Calculated properties

r²SCAN+U shifted to the HSE06 gap predicts that Cs2UI2Cl4 (I4/mmm) has a photon energy at which the direct absorption coefficient reaches 1 μm⁻¹ of 3.13 eV, a calculated energy difference ΔE (absorption onset minus band gap) of 0.06 eV, a photon energy at which the direct absorption coefficient reaches 10 μm⁻¹ of 5.10 eV, an α at 589 nm (direct transitions only) of 0.00 per μm and an ideal solar cell efficiency η (thickness L = 0.5 μm, direct absorption) of 1.3 %.
DFT (r2SCAN) predicts that Y<sub>4</sub>Co<sub>2</sub>Sn<sub>5</sub> (C2/m) (+1% biaxial strain in the (010) plane, other dimensions held) has a DOS within ~0.4 eV of E<sub>F</sub> of 0.615 states/eV per atom, a strain energy per atom of 2.722 meV atom⁻¹ and a mean in-plane stress σ<sub>∥</sub> (positive = tensile) of 1.811 GPa.
hybrid DFT (HSE06) gives Ba<sub>3</sub>Si<sub>2</sub>B<sub>6</sub>O<sub>16</sub> (P-1) a calculated E<sub>g</sub> of 7.37 eV.
r²SCAN+rVV10 predicts that a neutral Sn-on-S antisite (next to 1 Pt and 2 Sn) in Sn3PtS8 (R-3m) (24-atom cell, from the pure elements) (remark: doubtful: it includes the strain energy of another functional's geometry) has a formation energy of 1.63 eV.
r²SCAN+rVV10 predicts that non-crystalline Bi20.7Hf8.6Ta6.4O64.3 (remark: a learned potential made the glass) has a harmonic lattice specific heat C<sub>V</sub> at 100 K of 0.126 J g⁻¹ K⁻¹, a harmonic lattice specific heat C<sub>V</sub> at 150 K of 0.172 J g⁻¹ K⁻¹, a harmonic lattice specific heat C<sub>V</sub> at 200 K of 0.207 J g⁻¹ K⁻¹, a harmonic lattice specific heat C<sub>V</sub> at 250 K of 0.231 J g⁻¹ K⁻¹, a harmonic lattice specific heat C<sub>V</sub> at 300 K of 0.249 J g⁻¹ K⁻¹ and a harmonic lattice specific heat C<sub>V</sub> at 400 K of 0.271 J g⁻¹ K⁻¹.
PET-OMat-S (machine-learned potential) gives Ag<sub>2</sub>MnSiSe<sub>4</sub> (I-4) a second-order elastic constant C<sub>44</sub> of 19.69 GPa, a maximum zone-centre phonon frequency ω<sub>max</sub> of the modelled cell of 388.9 cm-1, a Poisson's ratio (Voigt–Reuss–Hill average) of 0.363, a polycrystalline P-wave velocity of 3.741 km/s, a polycrystalline transverse sound velocity of 1.734 km/s and a Θ<sub>D</sub> (elastic) of 198.1 K.
DFT (LDA) gives Pd<sub>2</sub>Cu (I4/mmm) a mean atomic volume of 13.1 A^3/atom.
r²SCAN+rVV10 gives TlIn2NpI6 (R3) a hole effective mass in the ab plane of 1.7 mₑ and a hole effective mass along the c axis of 11 mₑ.
r²SCAN+U gives Ba3Bi2MnO9 (P-3m1) a Fermi-level DOS projected onto Ba 5d orbitals (per eV per Ba atom) of 0.001, a Fermi-level DOS projected onto Bi 6s orbitals (per eV per Bi atom) of 0.078, a Fermi-level DOS projected onto Bi 6p orbitals (per eV per Bi atom) of 0.022, a Fermi-level DOS projected onto Mn 3d orbitals (per eV per Mn atom) of 0.28 and a Fermi-level DOS projected onto O 2p orbitals (per eV per O atom) of 0.060.
r²SCAN+D4 predicts that K<sub>3</sub>B<sub>6</sub>O<sub>10</sub>Cl (R3m) has a mean atomic volume of 12.8 A^3/atom. Measurements on K3B6O10Cl (R3m) find a volume of 12.91 Å³/atom (293 K, diffraction).
r²SCAN and HSE06 gives GdTa<sub>7</sub>O<sub>19</sub> (P-6c2) (remark: signs depend on the cell's orientation) a piezoelectric stress constant (e<sub>22</sub>) of 0.06 C/m².
r²SCAN+U predicts that Ba<sub>3</sub>MnSn<sub>2</sub>O<sub>9</sub> (P-3m1) has an average Ba vibrational frequency ω<sub>av</sub> of 120 cm-1, an average Mn vibrational frequency ω<sub>av</sub> of 296 cm-1, an average Sn vibrational frequency ω<sub>av</sub> of 215 cm-1 and an average O vibrational frequency ω<sub>av</sub> of 375 cm-1.
hybrid DFT (HSE06) gives MnTiSnO<sub>6</sub> (P4<sub>2</sub>nm) a largest magnitude of the magnetisation integrated over one Mn-centred atomic sphere of 2.65 μ_B.
DFT (r2SCAN) predicts that a hole trapped by its own lattice distortion in BaZnP<sub>2</sub>O<sub>7</sub> (P-1) has an energy gain upon self-trapping of 0.73 eV, an energy level above the valence band maximum of 2.14 eV and a strain energy of the distorted lattice of 1.41 eV.
r²SCAN+rVV10 shifted to the HSE06 gap predicts that Cs2NbI4Cl2 (I4/mmm) has a calculated energy difference ΔE (absorption onset minus band gap) of 1.15 eV, a photon energy at which the direct absorption coefficient reaches 10 μm⁻¹ of 2.82 eV, an α at 589 nm (direct transitions only) of 0.0078 per μm and an ideal solar cell efficiency η (thickness L = 0.5 μm, direct absorption) of 5.5 %.
DFT (r2SCAN) gives CuCrTiS<sub>4</sub> (Pnma) an energy above hull (E<sub>hull</sub>) of 59 meV atom⁻¹, a cohesive energy of 4.50 eV per atom and a ρ of 4.00 g/cc. As measured, CuCrTiS4 (spinel, Fd-3m) has a density of 3.93 g/cm³ (X-ray density).